Q: What does r²SCAN+rVV10 give for TcC4H6S4 (C2/m)?
A: The per-atom electron population of the occupied Tc(4d) states is 5.8, the barycentre of the filled part of the Tc 4d band referenced to the valence band edge Ev is -2.33 eV, the per-atom electron population of the occupied C(2p) states is 3.2, the per-atom electron population of the occupied H(1s) states is 0.7, the barycentre of the filled part of the H 1s band referenced to the valence band edge Ev is -6.25 eV and the per-atom electron population of the occupied S(3p) states is 4.2.

Q: What does HSE06 hybrid DFT give for a Bi-on-Te substitution (site 6 of 6) in MgCdTe2 (Pmm2) (16.7% Bi substitution)?
A: The computed E_gap (HOMO-LUMO) is 0.000 eV.

Task: estimate the r2SCAN meta-GGA result for Sr3Pd6Sn2 (Im-3m).
Answer: volume 23 A^3/atom

Q: What does HSE06 hybrid DFT give for diffusion of interstitial Cl in rutile TiO2 (P42/mnm) (q = -1) (remark: r2SCAN's barrier changed by +0.42 eV from the smaller supercell to the larger, so it may not be converged in the cell's size; In r2SCAN another form that isn't compact lies up to 0.5 eV below the one that the barrier counts from)?
A: The Em (3D) is 1.44 eV.

Q: What does r²SCAN+rVV10 with HSE06 band edges give for a Cr-on-Cu substitution in Cu2HgSiTe3Se (Cm) (remark: further charges may be stable)?
A: The (+/0) CTL above the VBM is 0.48 eV and the (+/0) CTL below the CBM is 0.22 eV.

Task: estimate the r²SCAN on a learned potential's paths result for v_Cu migration in Cu2CdSiTeSe3 (Cm) (ion charge: 1, path: the easiest that leads in all three directions).
Answer: migration barrier Em for 3D percolation 0.88 eV

Q: What does r2SCAN meta-GGA give for ScNi5In7 (Imm2)?
A: The mean ε2 over 800–2500 nm (interband only, no Drude term) is 42.

Q: What does r2SCAN meta-GGA give for Mg4WTe3O16 (C2) ((001)-plane biaxial strain: -3%)?
A: The electron band mass is 0.63 m_0.

Q: What does r2SCAN meta-GGA give for CrMn4Al3 (P4/mmm)?
A: The mean Bader basin volume V_Bader of Cr is 12.6 Å³, the mean Bader basin volume V_Bader of Mn is 15.3 Å³ and the mean Bader basin volume V_Bader of Al is 12.1 Å³.

Task: estimate the r2SCAN meta-GGA result for Ti3Pt2Ga (P4/mmm).
Answer: logarithmic derivative of the magnetic moment with respect to volume 1.26 and bulk modulus 168 GPa

Task: estimate the r2SCAN meta-GGA result for Fe12P5 (R32).
Answer: magnetic polarization J 1.49 T and spin polarization ratio at the Fermi level -28 %

Task: estimate the MACE-MPA-0 (machine-learned potential) result for HfNb2Mo3N6 (P312).
Answer: elastic modulus C44 145.0 GPa, Poisson's ratio (Hill) 0.331, longitudinal sound speed in the polycrystalline material 7.396 km s⁻¹, transverse sound velocity vt of the polycrystalline aggregate 3.715 km s⁻¹ and Debye temperature from elastic constants 562.2 K

Q: What does r²SCAN + SOC give for electrons in the conduction band of Al2O3 (Pna21)?
A: The thermopower at room temperature for a doping level of 1e+18 cm⁻³ is -373 μV/K, the thermopower at room temperature for a doping level of 1e+19 cm⁻³ is -185 μV/K and the thermopower at room temperature for a doping level of 1e+20 cm⁻³ is -55 μV/K.

Task: estimate the r²SCAN with HSE06 band edges result for Al on Zr's site in La2Zr2O7 (Fd-3m) (in the growth that favours it most).
Answer: formation energy E_f of the defect with charge +3 for a Fermi level at the top of the valence band -1.02 eV and formation energy E_f of the defect with charge -1 for a Fermi level at the top of the valence band 3.75 eV

Task: estimate the r2SCAN meta-GGA result for K2Ce(PO4)2 (I41/amd).
Answer: ΔE_hull 26 meV/atom, cohesive energy (E_coh) 5.49 eV per atom and mass density 3.25 g/cm³

Task: estimate the r2SCAN meta-GGA result for PaIO6 (R-3).
Answer: EFG tensor eigenvalue Vzz for Pa -8.14 ×10²¹ V/m², electric field gradient asymmetry η at the protactinium nucleus 0.00, EFG tensor eigenvalue Vzz for I -0.48 ×10²¹ V/m², electric field gradient asymmetry η at the iodine nucleus 0.00, absolute value of the nuclear quadrupole coupling constant of iodine 7.98 MHz and highest-frequency I NQR line 2.40 MHz

Q: What does r²SCAN + SOC give for orthorhombic inverse perovskite Ca3GeO (Pnma) (remark: The undoped crystal's own electrons and holes change the coefficient by 10 μV/K or more up to 10¹⁸ per cm³ at 600 K and up to 10¹⁹ at 900 K, and the second set's often at heavier doping and lower temperature too. Those values hang on the gap, and on giving electrons and holes the same relaxation time. r2SCAN usually makes a gap too narrow. HSE06 gives these bands a gap of 0.65 eV)?
A: The S (undoped, τ ∝ 1/DOS, 900 K) is 35 μV/K.

Q: What does DFT (PBEsol) give for LiHfRhGe (F-43m)?
A: The G_Hill is 71.50 GPa, the Hill-averaged Young's modulus is 185.6 GPa, the elastic modulus C11 is 207.7 GPa, the elastic modulus C12 is 125.4 GPa and the elastic modulus C44 is 103.5 GPa.

Q: What does r²SCAN+rVV10 give for h-GaTe (300 K)?
A: The median mean free path (MFP) of heat-conducting phonons is 120 nm, the median phonon group velocity (heat-carrying modes) is 1.8 km s⁻¹ and the median relaxation time of heat-carrying phonons is 53 ps.

Task: estimate the r²SCAN+rVV10 result for Pd7Ge (Fm-3m).
Answer: density of states within about 0.2 eV of the Fermi energy 1.225 states/eV per atom

Q: What does r²SCAN+U give for suzukiite (BaVSi2O7)?
A: The Ba-projected mean phonon frequency is 108 1/cm, the V-projected mean phonon frequency is 356 1/cm, the Si-projected mean phonon frequency is 600 1/cm and the O-projected mean phonon frequency is 488 1/cm.

Task: estimate the r²SCAN + SOC result for CrFe7 (I4/mmm).
Answer: orbital moment of Cr for a-axis magnetisation -0.022 Bohr magnetons

Task: estimate the HSE06 hybrid DFT result for Pd5Mg (Cmmm).
Answer: volume 15 A^3/atom

Q: What does TM give for BaCo2Sb2 (I4/mmm) (on the lattice of BaRh2Sb2)?
A: The total magnetic moment per atom is 0.2 μ_B/atom.

Q: What does r²SCAN+rVV10 give for MgV2Se3 (P63/mmc)?
A: The mass density is 5.31 g/cm³, the energy relative to competing phases is 16 meV/atom and the cohesive energy (E_coh) is 4.48 eV per atom.

Task: estimate the r2SCAN meta-GGA result for SnSi3O8 (P2/m) (remark: without LO-TO splitting).
Answer: highest optical phonon frequency at Γ 945 1/cm

Q: What does r2SCAN meta-GGA give for NaNpO3 (Cc)?
A: The magnitude of the Np spin magnetic moment with spin-orbit coupling is 1.61 Bohr magnetons and the net spin magnetic moment including spin–orbit interaction is 1.87 μB per formula unit.

Q: What does HSE06 + SOC give for positive charge carriers (holes) in MgPSe2S (C2/m)?
A: The thermopower at 900 K for a doping level of 1e+18 cm⁻³ is 702 μV/K, the thermopower at 900 K for a doping level of 1e+19 cm⁻³ is 503 μV/K, the thermopower at 900 K for a doping level of 1e+20 cm⁻³ is 306 μV/K and the thermopower at 900 K for a doping level of 1e+21 cm⁻³ is 120 μV/K.

Task: estimate the r2SCAN meta-GGA result for Sr3Ce2PuN6 (C2/m).
Answer: magnitude of the Pu spin magnetic moment with spin-orbit coupling 3.44 Bohr magnetons and net spin magnetic moment including spin–orbit interaction 3.83 μB per formula unit

Q: What does r²SCAN+rVV10 give for TmAlS3 (Ama2) (remark: 4f levels left out)?
A: The ΔE_hull is 36 meV/atom and the mass density is 3.94 g/cm³.

Q: What does r2SCAN meta-GGA give for TaMoPd4 (Pmmm)?
A: The Pd–Pd nearest-neighbor distance is 2.72 Å, the nearest-neighbour bond length d(Mo–Pd) is 2.76 Å and the nearest-neighbour bond length d(Ta–Pd) is 2.78 Å.

Task: estimate the r2SCAN meta-GGA result for LaPt2B (P6222).
Answer: zero-point volume expansion 0.34 % of volume, mean atomic volume Vat (T = 300 K) 17.93 A^3/atom, crystal density (300 K) 12.50 g/cm³, bulk modulus K0 in the static approximation 134 GPa, bulk modulus of elasticity at 0 K 131 GPa and bulk modulus of elasticity at room temperature 126 GPa
Measurements on it find a volume of 17.38 Å³/atom (diffraction).